DFT results

[rVV10] ZnI2 [R-3m]: volume = 32.7 Å3/atom
[r²SCAN] Mg3Ta4O12F2 [C2/c]: volume = 11.4 Å3/atom
[r²SCAN] Co5Fe4 [No. 139]: volume = 11.4 Å3/atom
[r²SCAN] Mn3Si [No. 223] (remark: doubtful): volume = 11.3 Å3/atom; vs expt.: Mn3Si (Fm-3m): volume = 11.71 Å³/atom (diffraction)
[LDA] NaK2H3F6 [No. 12]: volume = 13.8 Å3/atom
[r²SCAN] Sn2CoLa2 [No. 12]: volume = 27.5 Å3/atom
[r²SCAN] Mg3SbN [No. 221]: volume = 16.4 Å3/atom
[r2SCAN+U] K6Fe2O5 [Cm]: volume = 20.0 Å3/atom
[HSE] ZnKCsSiTe4 [No. 23]: volume = 35.5 Å3/atom
[r²SCAN] Zn4BeS3Te2 [No. 160]: volume = 22.0 Å3/atom
[r²SCAN] AlIn2Ba8 [No. 71]: volume = 44.1 Å3/atom
[BEEF-vdW] BeZnPb2As4 [I-4]: volume = 26.4 Å3/atom
[r²SCAN] Al4AuGdGe2 [No. 166]: volume = 19.9 Å3/atom
[r²SCAN] Nb5V [Cmmm]: volume = 17.5 Å3/atom
[r²SCAN] Sn2Cd2Se3Te [C2/m]: volume = 26.4 Å3/atom
[r2SCAN+rVV10] SnCs4Te4 [No. 218]: volume = 50.4 Å3/atom